DFT results

GaAl2P3 (Imm2), [100] axis strained uniaxially by -2%
functional: DFT-HSE06
calculated lowest direct bandgap: 2.495 eV

CdI2-type hafnium disulphide, [0001] axis strained uniaxially by +2%
functional: HSE06+D3
calculated lowest direct bandgap: 2.867 eV
reciprocal of the direction-averaged inverse hole effective mass: 0.364 m_e
E(ε) − E(0): 0.338 meV per atom
stress along the uniaxial loading direction (positive for tension): 0.400 GPa

In2PAs (P3m1), (0001) biaxial strain, ε_∥ = +2.4%, ε_⊥ = 0
functional: HSEsol
calculated lowest direct bandgap: 0.494 eV

RbK2Cu3Sb2 (R-3m)
functional: DFT-HSE06
calculated lowest direct bandgap: 1.823 eV
Voigt–Reuss–Hill shear modulus: 10.43 GPa
E_Hill: 26.65 GPa
C11: 33.64 GPa
C12: 10.88 GPa
C13: 13.63 GPa

thallium(I) fluoride (TlF), (010) slab, approximately 9 Å thick, with K on the outermost Tl sites
functional: GW (G₀W₀@r²SCAN)
remark: doubtful
calculated lowest direct bandgap: 6.434 eV

RaSnF6 (R-3), (11-20) facet, 7.6 Å thick film
functional: DFT-HSE06
calculated lowest direct bandgap: 7.649 eV

AgTlS (P-6m2)
functional: DFT-r2SCAN
remark: doubtful: the gap is so narrow that the bands may be crossed or inverted
calculated lowest direct bandgap: 0.396 eV

Bi3AlS6 (R3m)
functional: TASK
calculated lowest direct bandgap: 2.009 eV

Ba2TlNbO6 (Fm-3m)
functional: PBE0
calculated lowest direct bandgap: 4.834 eV

LaSbS2F2 (Pmn21)
functional: DD-r²SCANH
calculated lowest direct bandgap: 3.037 eV

ScAl3N4 (P3m1), (0001) biaxial strain, ε = +0.5%
functional: DFT-PBEsol
calculated lowest direct bandgap: 3.016 eV

GaAl3As3Sb (Cm), (100) biaxial strain, ε = -1.5%
functional: DD-RSH-CAM
calculated lowest direct bandgap: 1.642 eV

Cd8S6TeSe (Pm)
functional: DFT-HSE06
calculated lowest direct bandgap: 1.891 eV
median optical excitation energy: 6.353 eV

Sb2SeTe2 (P2/m), free-standing 2D crystal, number of layers: 1
functional: HSE06+D3
calculated lowest direct bandgap: 1.179 eV
lab value: bulk Sb2SeTe2 (R-3m): band gap 0.34 eV (296 K, optical transmission)

RbSc2Cl7 (Cmmm), -3% biaxial strain in the (001) plane
functional: DD-PBE0
calculated lowest direct bandgap: 4.919 eV

CdZnTe2 (Pna21), -3.6% uniaxial strain along [001]
functional: M05-2X
calculated lowest direct bandgap: 4.388 eV

SrGaTaO5 (C2/c)
functional: M05-2X
calculated lowest direct bandgap: 8.791 eV

AgHg2GaTe4 (I-42m), -2.4% biaxial strain in the (001) plane
functional: HSEsol
calculated lowest direct bandgap: 0.551 eV
E(ε) − E(0): 5.930 meV per atom
average in-plane stress (tensile positive): -1.268 GPa

barium dititanate (BaTi2O5) (Pnma), (100) biaxial strain, ε = +0.75%
functional: B3PW91
calculated lowest direct bandgap: 4.924 eV

Ge5Si2 (R3m), at a pressure of 1.5 GPa
functional: DFT-r2SCAN
calculated lowest direct bandgap: 0.746 eV

CdZn3Se3Te (R3m), using the MgZn3Se3Te cell parameters
functional: GW (G₀W₀@r²SCAN)
calculated lowest direct bandgap: 1.786 eV

NaLiSrSiO4 (I-4), (001) biaxial strain, ε = -1%
functional: vdW-DF2
calculated lowest direct bandgap: 4.747 eV

CsSnF2Br (Cm)
functional: DFT-HSE06
calculated lowest direct bandgap: 3.803 eV

ramsdellite TiO2 (Pnma), +3% uniaxial strain along [010], other dimensions held
functional: GFN1-xTB (tight binding)
calculated lowest direct bandgap: 2.050 eV
lab value: unstrained TiO2 (anatase, I41/amd): smallest direct gap 3.5 eV